Computed values

* Ti4AuC2S (P-6m2): r2SCAN G 85.5 GPa, Young's modulus (Y) 221 GPa, Poisson's ratio (μ) 0.29, calculated density 7.00 g/cc, bulk modulus 177 GPa, elastic anisotropy (universal index) 0.40
* Hf3Ru2Au (P4/mmm): r2SCAN G 75.4 GPa, Young's modulus (Y) 199 GPa, Poisson's ratio (μ) 0.32, calculated density 14.6 g/cc, bulk modulus 185 GPa, elastic anisotropy (universal index) 0.25
* MgMo2Rh3 (P4/mmm, No. 123): r2SCAN G 111 GPa, Young's modulus (Y) 282 GPa, Poisson's ratio (μ) 0.27, calculated density 9.94 g/cc, bulk modulus 204 GPa, elastic anisotropy (universal index) 0.64
* AgBiS2 (R-3m): r2SCAN G 18.5 GPa, Young's modulus (Y) 50.7 GPa, Poisson's ratio (μ) 0.38, calculated density 7.11 g/cc, bulk modulus 66.7 GPa, elastic anisotropy (universal index) 0.69 [measured: AgBiS2 (matildite, P-3m1): density = 6.9 g/cm³ (measured density)]
* C12H24CdCl6N4O2 (P-1): r²SCAN+rVV10 G 7.1 GPa, Young's modulus (Y) 19.2 GPa, Poisson's ratio (μ) 0.34, calculated density 1.89 g/cc, bulk modulus 18.0 GPa, elastic anisotropy (universal index) 2.8
* tetragonal MnCuAs (P4/nmm): r2SCAN G 35.7 GPa, Young's modulus (Y) 94.0 GPa, Poisson's ratio (μ) 0.32, calculated density 7.09 g/cc, bulk modulus 82.1 GPa, elastic anisotropy (universal index) 0.72
* Cs2SrF4 (Pbam, No. 55): r²SCAN+rVV10 G 12 GPa, Young's modulus (Y) 31 GPa
* HfMnNiAl5 (I4mm, No. 107): r2SCAN G 68.9 GPa, Young's modulus (Y) 173 GPa, Poisson's ratio (μ) 0.25, calculated density 5.98 g/cc, bulk modulus 117 GPa, elastic anisotropy (universal index) 0.70
* LiBaAs (P-6m2): r²SCAN+rVV10 G 25.8 GPa, Young's modulus (Y) 63.3 GPa, Poisson's ratio (μ) 0.22, calculated density 4.53 g/cc, bulk modulus 38.2 GPa, elastic anisotropy (universal index) 0.34
* Mg3TaIr4 (P4/mmm): r2SCAN G 105 GPa, Young's modulus (Y) 267 GPa, Poisson's ratio (μ) 0.27, calculated density 14.2 g/cc, bulk modulus 192 GPa, elastic anisotropy (universal index) 0.14
* Zr5GaBi3 (P63/mcm, No. 193): r2SCAN G 63.9 GPa, Young's modulus (Y) 160 GPa, Poisson's ratio (μ) 0.25, calculated density 9.55 g/cc, bulk modulus 109 GPa, elastic anisotropy (universal index) 0.08
* TiTaAl2 (P4/mmm, No. 123): r2SCAN G 80.8 GPa, Young's modulus (Y) 204 GPa, Poisson's ratio (μ) 0.27, calculated density 7.25 g/cc, bulk modulus 145 GPa, elastic anisotropy (universal index) 2.1
* Zr2Ni2AlBi (I-42d, No. 122): r2SCAN G 74.8 GPa, Young's modulus (Y) 187 GPa, Poisson's ratio (μ) 0.25, calculated density 7.88 g/cc, bulk modulus 124 GPa, elastic anisotropy (universal index) 0.07
* ilmenite-type CdGeO3: r2SCAN G 60.6 GPa, Young's modulus (Y) 163 GPa, Poisson's ratio (μ) 0.35, calculated density 6.83 g/cc, bulk modulus 172 GPa, elastic anisotropy (universal index) 1.5 [measured: CdGeO3 (diopside type, C2/c): density = 5.7 g/cm³ (direct density measurement)]
* ReCl6 (R-3, No. 148): r²SCAN+rVV10 G 10.6 GPa, Young's modulus (Y) 26.5 GPa, Poisson's ratio (μ) 0.26, calculated density 3.99 g/cc, bulk modulus 18.0 GPa, elastic anisotropy (universal index) 0.26
* wöhlerite (Na2Ca4ZrNbSi4O17F): r2SCAN G 60.6 GPa, Young's modulus (Y) 153 GPa, Poisson's ratio (μ) 0.26, calculated density 3.44 g/cc, bulk modulus 106 GPa, elastic anisotropy (universal index) 0.16
* NiGa2CrO6 (C2/c, No. 15): r²SCAN+U G 73.9 GPa, Young's modulus (Y) 195 GPa, Poisson's ratio (μ) 0.32, calculated density 5.48 g/cc, bulk modulus 179 GPa, elastic anisotropy (universal index) 0.49
* Ba3Ta4O12 (Im-3m, No. 229): PBEsol G 117 GPa, Young's modulus (Y) 295 GPa
* AgAl(SO4)2 (C2/m, No. 12): r²SCAN+rVV10 G 35 GPa, Young's modulus (Y) 88 GPa
* MgZnGe (Pnma, No. 62): r2SCAN G 28.3 GPa, Young's modulus (Y) 75.0 GPa, Poisson's ratio (μ) 0.33, calculated density 5.10 g/cc, bulk modulus 71.5 GPa, elastic anisotropy (universal index) 1.7
* Ca2Ni4SiP3 (P4mm, No. 99): r2SCAN G 76.7 GPa, Young's modulus (Y) 190 GPa, Poisson's ratio (μ) 0.24, calculated density 5.06 g/cc, bulk modulus 122 GPa, elastic anisotropy (universal index) 0.28
* Ca2CuPdN2 (Pmmm): r2SCAN G 50.1 GPa, Young's modulus (Y) 129 GPa, Poisson's ratio (μ) 0.29, calculated density 4.85 g/cc, bulk modulus 95.2 GPa, elastic anisotropy (universal index) 1.5
* MgAl2O4 (Imma, No. 74): r2SCAN G 131 GPa, Young's modulus (Y) 325 GPa, Poisson's ratio (μ) 0.24, calculated density 3.64 g/cc, bulk modulus 211 GPa, elastic anisotropy (universal index) 0.40 [measured: MgAl2O4 (Fd-3m): Young's modulus = 238 GPa (ceramic), density = 3.58 g/cm³ (293 K); MgAl2O4 (cubic, Fd-3m): shear modulus = 107 GPa (polycrystal, 293 K); MgAl2O4 (spinel, Fd-3m): Poisson's ratio = 0.26 (ceramic, Raytran spinel), bulk modulus = 192 GPa (single crystal, 300 K, high-pressure single-crystal X-ray diffraction)]
* Mn3RhH (P-4m2, No. 115): r2SCAN G 51 GPa, Young's modulus (Y) 133 GPa
* C16H14Cu2I2S2 (P-1, No. 2): r²SCAN+rVV10 G 6.2 GPa, Young's modulus (Y) 16.2 GPa, Poisson's ratio (μ) 0.30, calculated density 2.40 g/cc, bulk modulus 13.2 GPa, elastic anisotropy (universal index) 1.8
* Tm3Cu4Sn4 (C2/m): r2SCAN G 53.0 GPa, Young's modulus (Y) 134 GPa, Poisson's ratio (μ) 0.26, calculated density 9.36 g/cc, bulk modulus 93.4 GPa, elastic anisotropy (universal index) 0.18
* HgGa2SnAs4 (I-4): r²SCAN+rVV10 G 35 GPa, Young's modulus (Y) 89 GPa
* MnFeRh2 (Fm-3m, No. 225): r2SCAN G 102 GPa, Young's modulus (Y) 261 GPa
* HfRu4Al3 (Pmmm, No. 47): r2SCAN G 106 GPa, Young's modulus (Y) 274 GPa, Poisson's ratio (μ) 0.29, calculated density 9.69 g/cc, bulk modulus 215 GPa, elastic anisotropy (universal index) 0.02
* ZrAuIn (F-43m, No. 216): r2SCAN G 55.9 GPa, Young's modulus (Y) 145 GPa, Poisson's ratio (μ) 0.30, calculated density 9.90 g/cc, bulk modulus 119 GPa, elastic anisotropy (universal index) 0.16
* Ac2BiTe (Pmmn, No. 59): r2SCAN G 26 GPa, Young's modulus (Y) 68 GPa
* LaNiCuGe2 (P4/nmm, No. 129): r2SCAN G 60.5 GPa, Young's modulus (Y) 154 GPa, Poisson's ratio (μ) 0.27, calculated density 7.70 g/cc, bulk modulus 112 GPa, elastic anisotropy (universal index) 0.34